Calculated properties

When tetragonal AlCrRh4Ga2 (#123) (at 12 GPa) is calculated with DFT (r2SCAN), the volume is 12.8 Å³/atom.

When rhombohedral Ba2BiTaO6 (#148) (at 4 GPa) is calculated with GW (G0W0 from PBEsol), the theoretical direct gap Eg,dir is 3.510 eV and the median ħω of optical transitions is 8.163 eV. In the lab, Ba2BiTaO6 (R-3) shows a band gap of 3.2 eV (film, 40 nm, optical absorption).

We ran DFT (r2SCAN) on orthorhombic Sc6PtZn5 (#65) and found that its theoretical bandgap energy is 0.00 eV.

We ran DFT (r2SCAN) on tetragonal Ca2AgSn2 (#127) and found that its unscreened intraband plasma energy is 3.63 eV, its lowest bare plasma energy over all polarisations is 1.74 eV, its lowest volume plasmon energy Ep is 11.67 eV, its plasmonic figure of merit −ε′/ε″ at 633 nm is 0.07, its solar absorptance αs (opaque) is 48 % and its daylight transmittance of a 10 nm film is 32 %.

We ran DFT (r2SCAN) on Ta7NbC4 (P3m1) and found that its unit cell dimension a is 3.114 Å and its length of lattice vector c is 19.77 Å.

We ran r2SCAN+rVV10 with HSE06 band edges on cubic Xe(110) on a rhombohedral RbLaSe2(10-14) substrate, coincidence cell 2 and found that its valence band step from RbLaSe2 to Xe is -3.13 eV and its conduction band step from RbLaSe2 to Xe is 0.973 eV.

We ran r2SCAN+rVV10 on alpha-quartz-type GaAsO4 (P3121) and found that its shear elastic modulus is 23 GPa and its Young's modulus (Y) is 57 GPa.

When monoclinic Sr2Ca2MnFe3O12 (#6) is calculated with r2SCAN+U, the μ_0M_s is 0.79 T and the electron spin polarisation at εF is 100 %.

When tetragonal CeAgAsO (#129) is calculated with DFT (r2SCAN), the heat of formation is -1.88 eV/atom.

We ran r2SCAN+rVV10 on rhombohedral CdInSbS (#160) (at 300 K) and found that its lattice contribution to the thermal conductivity along a within one grain of size 100 nm is 3.5 W/m-K, its intragranular κ_lat along the b axis (grain size 100 nm) is 3.5 W/m-K and its intragranular κ_lat along the c axis (grain size 100 nm) is 2.6 W/m-K.

We ran DFT (r2SCAN) on ScHfSi2 (Amm2) and found that its magnetization M is 0.00 μB/atom.

We ran DFT (r2SCAN) on tetragonal ZrAgIn2 (#123) and found that its heat of formation is -0.32 eV/atom.